Computed values

PBEsol gives Te₂TlY (space group R3̄m) (remark: without LO-TO splitting) a top zone-centre optical mode of 175 1/cm.
PET-OMAD-S (machine-learned potential) gives MoPt (space group Pmma) (remark: without LO-TO splitting) a top zone-centre optical mode of 221 1/cm.
PBEsol gives Ba₂ClCuO₂ (space group R3̄m) (remark: without LO-TO splitting) a top zone-centre optical mode of 645 1/cm.
PBEsol gives sodium hexafluorophosphate (NaPF₆) (space group Fm3̄m) (biaxial ε_∥ = +4.5%, (001) plane) (remark: without LO-TO splitting) a top zone-centre optical mode of 805 1/cm.
PET-OMAD-S (machine-learned potential) gives hexagonal silver oxide (space group P3̄m1) (remark: without LO-TO splitting) a top zone-centre optical mode of 304 1/cm. Measurements on Ag2O (Pn-3m) find a highest zone-centre phonon of 540 cm⁻¹ (powder, 300 K, far-infrared absorption).
r2SCAN+rVV10 predicts that MoNa₂O₃S (space group P2₁/m) (remark: without LO-TO splitting) has a top zone-centre optical mode of 913 1/cm.
r2SCAN+rVV10 gives MgPbSe₂ (space group P3m1) (remark: without LO-TO splitting) a top zone-centre optical mode of 285 1/cm.
PBEsol predicts that rocksalt zirconium nitride (space group Fm3̄m) (biaxial ε_∥ = -1%, (001) plane) (remark: without LO-TO splitting) has a top zone-centre optical mode of 529 1/cm.
PBEsol gives GaBAsSb (space group R3m) (+2.4% biaxial strain in the (0001) plane, other dimensions held) (remark: without LO-TO splitting) a top zone-centre optical mode of 594 1/cm.
PET-OMAD-S (machine-learned potential) predicts that cubic lithium sulfide (at 10 GPa) (remark: without LO-TO splitting) has a top zone-centre optical mode of 481 1/cm. Experimentally, Li2S (Fm-3m) at ambient pressure has a highest zone-centre phonon of 373 cm⁻¹ (powder, Raman spectroscopy).
r²SCAN predicts that F₅RbTi (space group Pmma) (remark: without LO-TO splitting) has a top zone-centre optical mode of 699 1/cm.
r²SCAN predicts that TaWNb2 (space group F-43m) (remark: without LO-TO splitting) has a top zone-centre optical mode of 227 1/cm.
PBEsol gives β-cristobalite-type germanium dioxide (space group I4̄2d) (remark: without LO-TO splitting) a top zone-centre optical mode of 895 1/cm. When GeO2 (rutile-type, P42/mnm) is measured, the highest zone-centre phonon is 873 cm⁻¹ (300 K, micro-Raman spectroscopy).
r2SCAN+rVV10 gives AuBiRb₂ (space group Cmcm) (remark: without LO-TO splitting) a top zone-centre optical mode of 151 1/cm.
PBEsol gives half-Heusler titanium cobalt antimonide (space group F4̄3m) (+2.4% (001) biaxial strain, out-of-plane dimension fixed) (remark: without LO-TO splitting) a top zone-centre optical mode of 247 1/cm. Experimentally, unstrained TiCoSb (half-Heusler, F-43m) has a highest zone-centre phonon of 264 cm⁻¹ (300 K, Raman spectroscopy).
PBEsol gives PbSnSe2 (space group R-3m) (remark: without LO-TO splitting) a top zone-centre optical mode of 142 1/cm.
PET-OMAD-S (machine-learned potential) predicts that C₄Nb₂TaV (space group I4̄m2) (remark: without LO-TO splitting) has a top zone-centre optical mode of 683 1/cm.
r²SCAN gives Ge₂O₆Si (space group C2) (remark: without LO-TO splitting) a top zone-centre optical mode of 1049 1/cm.
PET-OMat-S (machine-learned potential) gives hcp Cd (space group P63/mmc) (at 2 GPa) (remark: without LO-TO splitting) a top zone-centre optical mode of 129 1/cm.
PET-OMat-S (machine-learned potential) gives ordered AlAs₀.₅Sb₀.₅ (space group P4̄m2) (biaxial ε_∥ = +1%, (001) plane) (remark: without LO-TO splitting) a top zone-centre optical mode of 343 1/cm.
PET-OMat-S (machine-learned potential) gives AlCoIrTi (space group P4mm) (remark: without LO-TO splitting) a top zone-centre optical mode of 385 1/cm.
r²SCAN predicts that CaF₃In (space group R3m) (remark: without LO-TO splitting) has a top zone-centre optical mode of 370 1/cm.
EAM (force field) predicts that AgAl₅ (space group P2/m) (remark: without LO-TO splitting) has a top zone-centre optical mode of 284 1/cm.
r2SCAN+rVV10 gives tetragonal bismuth oxyiodide (space group P4/nmm) (remark: without LO-TO splitting) a top zone-centre optical mode of 448 1/cm.